NbInSr2O6 in P21/c, F_O, crystallographic site 4e, x/a = 0.26, y/b = 0.73, z/c = 0.46 / r2SCAN with HSE06 band edges (remark: further charges may be stable) / zero phonon line (hole capture at charge 0) 4.25 eV / relaxation energy (hole capture at charge 0) 0.97 eV / mean phonon energy (hole capture at charge 0) 77 meV / lower bound on the Huang Rhys factor (hole capture at charge 0) 12.6 / classical barrier to nonradiative capture (hole capture at charge 0) 2.77 eV / emission peak if radiative (hole capture at charge 0) 3.28 eV
CeSi in Pnma / AM05 / net moment 0.2 μB/atom; vs measured: saturation moment per atom 0.875 μB (orthorhombic FeB-type, single crystal)
Co9MnV2 in P4/mmm / r2SCAN / mean Bader charge (V) 1.07 e / mean Bader charge (Mn) 0.51 e / mean Bader charge (Co) -0.29 e
geikielite (MgTiO3) in R-3 / BEEF-vdW, under hydrostatic pressure / bulk modulus 155 GPa; vs measured: bulk modulus 161 GPa (single crystal, high-pressure single-crystal X-ray diffraction)
rhombohedral Pt3Te4(0001) on top of orthorhombic Ba2PdF6(111) / r2SCAN+rVV10 (remark: this method failed a lab check: work of separation) / work of separation 0.21 J/m²
Bi3Co3Nb2Mg in Cc / r2SCAN / shear modulus 66.7 GPa / Young's modulus 170 GPa / Poisson ratio 0.28 / density 10 g/cm³ / hydrostatic bulk modulus 128 GPa / universal anisotropy index 0.19
Y6AgAl5 in Cmmm / r2SCAN / electrons per atom (filled shells, Y 4d) 2.2 / band centre from the Fermi level (filled shells, Y 4d) -1.98 eV / electrons per atom (filled shells, Ag 4d) 9.7 / band centre from the Fermi level (filled shells, Ag 4d) -5.03 eV / electrons per atom (filled shells, Al 3p) 2.3 / band centre from the Fermi level (filled shells, Al 3p) -2.04 eV
C10H8Br2Cl2As2Pt in P-1 / rVV10 / energy of formation -0.1 eV/atom
Zr2MgC in P63/mmc / r2SCAN / reflectance (450 nm) 40 % / reflectance (550 nm) 36 % / reflectance (633 nm) 47 % / reflectance (650 nm) 50 %
Pd6MgSb2 in C2/m / r2SCAN / interband ε2 (0.5 eV) 69 / interband ε2 (0.75 eV) 41 / interband ε2 (1 eV) 34 / interband ε2 (1.25 eV) 26 / interband ε2 (1.5 eV) 17 / interband ε2 (2 eV) 11
AuPdCa2N in P4/mmm / r2SCAN / shear modulus 41.1 GPa / Young's modulus 105 GPa / Poisson ratio 0.28 / density 6.93 g/cm³ / hydrostatic bulk modulus 77.5 GPa / universal anisotropy index 0.63
Ta3VP4 in Pmm2, (103) surface / r2SCAN / surface energy 2.3 J/m2
SiO2 in P1, +1% strain applied along the [100] axis / non-SCC DFTB (tight binding) / energy relative to the unstrained cell 0.546 meV/atom / uniaxial stress, positive in tension 1.087 GPa
Cr4MnCoS8 in F-43m / r2SCAN / energy above hull 1 meV/atom / cohesive energy 4.28 eV/atom / density 3.83 g/cm³
PtNiBi2O6 in R3 / r2SCAN+U / bulk over shear modulus 2.52 / longitudinal sound speed 4.37 km/s / transverse sound speed 2.22 km/s / mean sound speed 2.49 km/s / Debye temperature 319 K / minimum lattice thermal conductivity 0.91 W/(m K)
delta-HgTi3 / r2SCAN / magnetisation 0.67 T / spin polarisation at Fermi level 67 %
VRaN2 in Cmce / r2SCAN / volume 17 Å³/atom
Ba2Sr6Ca3 in R-3m / r2SCAN / nearest neighbours (Sr–Ca) 4.13 Å / nearest neighbours (Ba–Ba) 4.26 Å / nearest neighbours (Sr–Sr) 4.26 Å
orthorhombic Ca3VN3(001)/cubic GaP(110) heterostructure / r2SCAN+rVV10 with HSE06 band edges / valence offset (film less substrate) 0.00481 eV / conduction offset (film less substrate) -0.300 eV
TlAuI4 in C2/m / SCAN / mean electron mass 0.39 m_e
UCd2Na3O6 in C2/m / HSE06 / sizes of the largest moments within atomic spheres (U) 0.89 μB
RhTb7Br12 in R-3 / r2SCAN+rVV10 shifted to the HSE06 gap (remark: 4f levels left out) / calculated onset above band gap 0.02 eV / onset of direct absorption at 10 per μm 0.71 eV / direct absorption at 589 nm 14 per μm / efficiency of an ideal solar cell 0.5 μm thick by direct absorption 12.8 %
Na2Y(CO3)2(OH) in C2/c / r2SCAN+rVV10 / bulk modulus 53 GPa
PbCdK2 in Cmcm / HSE06 / calculated least direct gap 0.43 eV / calculated band gap with spin-orbit coupling 0.36 eV / calculated least direct gap with spin-orbit coupling 0.59 eV
C4H10AuO2PSe2 in Iba2 / r2SCAN+rVV10 / volume 12 Å³/atom
MoCu2O5 in C2/m / r2SCAN+U / density 4.69 g/cm³ / energy above competing phases 28 meV/atom
PdTe2 in Pa-3 / r2SCAN / states at the Fermi level 0.42 per eV per atom
Al3Pt2La in P6/mmm / r2SCAN / bulk modulus 130 GPa
Ag2AuPt in P-6m2 / SOGGA (remark: doubtful) / Drude plasma energy (along c) 6.131 eV
BeH4P2O4 in P41212, Vac_H / DD-RSH-CAM / transition level above valence band (+1/-1) 5.88 eV / transition level below conduction band (+1/-1) 4.38 eV
MoWTe4 in P-6m2, absolute temperature 300 K / r2SCAN+rVV10 / lattice thermal conductivity within one 100 nm grain (a) 12 W/(m K) / lattice thermal conductivity within one 100 nm grain (b) 12 W/(m K) / lattice thermal conductivity within one 100 nm grain (c) 0.51 W/(m K)
Au2Se4O11 in C2/c / r2SCAN (remark: without LO-TO splitting) / top optical phonon 910 cm-1